Gd3Sb5O12 (I-43m) / DFT (r2SCAN) / absolute value of the spin moment μS at the Gd site (SOC included) 6.83 μB / total spin moment M_spin with spin–orbit coupling (SOC) 6.97 μB per formula unit
tungstenite (tungsten disulfide) (P63/mmc) / r2SCAN+rVV10 / average volume per atom 18.1 Å³ per atom; vs measured: volume = 17.68 Å³/atom (diffraction)
YbCsS2 (P63/mmc) / r2SCAN+rVV10 / density of states at the Fermi level with spin-orbit coupling 0.47 per eV per atom
Ti2Ta2GeSi (P4mm) / DFT (PBEsol) / electronic DOS in a window of about ±0.2 eV centered on the Fermi energy 0.563 states/eV per atom